First-principles data

Within PET-OMat-S (machine-learned potential), rock-salt GaN [Fm$\bar{3}$m, cubic] ((110) in-plane biaxial strain of -0.75%) is found to have an average volume per atom of 9.7 Å^3/atom. Measurements on unstrained GaN (P63mc) find a volume of 11.52 Å³/atom (diffraction).

tetragonal La$_2$MgAg$_3$Ga$_4$ intermetallic [P$\bar{4}$m2, tetragonal] was studied in r²SCAN, where its average volume per atom equals 21.5 Å^3/atom.

tetragonal MgCuAg$_2$ intermetallic [I4/mmm, tetragonal] was studied in r²SCAN, where its average volume per atom equals 16.0 Å^3/atom.

Within r²SCAN, monoclinic Rb$_2$PbCd$_2$Se$_4$ (rubidium lead cadmium selenide) [C2/m, monoclinic] (+3% [010] uniaxial strain) is found to have an average volume per atom of 32.0 Å^3/atom.

orthorhombic CeOs$_2$RhB$_2$ (cerium osmium rhodium boride) [Cmmm, orthorhombic] was studied in r²SCAN, where its average volume per atom equals 13.4 Å^3/atom.

C3H3BrO2 [Cmc21] (at 2 GPa) was studied in rVV10, where its average volume per atom equals 10.6 Å^3/atom. In the lab, C3H3BrO2 (Cmc21) at ambient pressure shows a volume of 12.01 Å³/atom (100 K, diffraction).

Within r2SCAN+U, orthorhombic CaFeScO$_4$ (calcium iron scandium oxide) [Pmc2$_1$, orthorhombic] is found to have an average volume per atom of 11.2 Å^3/atom.

orthorhombic SrIn$_2$O$_4$ (strontium indium oxide) [Pnma, orthorhombic] was studied in r²SCAN, where its average volume per atom equals 13.3 Å^3/atom. In experiments on SrIn2O4 (Pnma), the volume is 13.10 Å³/atom (diffraction).

tetragonal Ca$_2$MgGe$_2$O$_7$ [P$\bar{4}$2$_1$m, tetragonal] was studied in r²SCAN, where its average volume per atom equals 13.7 Å^3/atom.

CaBi2TiO6 [R3] was studied in GGA-PBEsol, where its average volume per atom equals 13.8 Å^3/atom.

rhombohedral Nb$_5$C$_4$N [R$\bar{3}$m, rhombohedral] (P = 2.5 GPa) was studied in MACE-MPA-0 (machine-learned potential), where its average volume per atom equals 11.2 Å^3/atom.

Within SevenNet-l3i5 (machine-learned potential), monoclinic YLuCo$_2$ intermetallic [Pm, monoclinic] is found to have an average volume per atom of 19.2 Å^3/atom.

Within r²SCAN, wurtzite InSb (-1.2% [0001] uniaxial strain) is found to have an average volume per atom of 35.0 Å^3/atom. In experiments on unstrained InSb (F-43m), the volume is 33.85 Å³/atom (diffraction).

triclinic C$_{17}$H$_{10}$FN$_3$O$_2$ [P$\bar{1}$, triclinic] (P = 4.5 GPa) was studied in rVV10, where its average volume per atom equals 8.2 Å^3/atom. Experiment gives C17H10FN3O2 (P-1) at ambient pressure a volume of 10.26 Å³/atom (293 K, diffraction).

Within r2SCAN+rVV10, monoclinic Ge$_2$MoO$_7$ [P2$_1$/m, monoclinic] is found to have an average volume per atom of 12.5 Å^3/atom.

rhombohedral In$_2$PbCl$_6$ (indium lead chloride) [R3, rhombohedral] was studied in PET-MAD-S 1.6 (machine-learned potential), where its average volume per atom equals 29.1 Å^3/atom.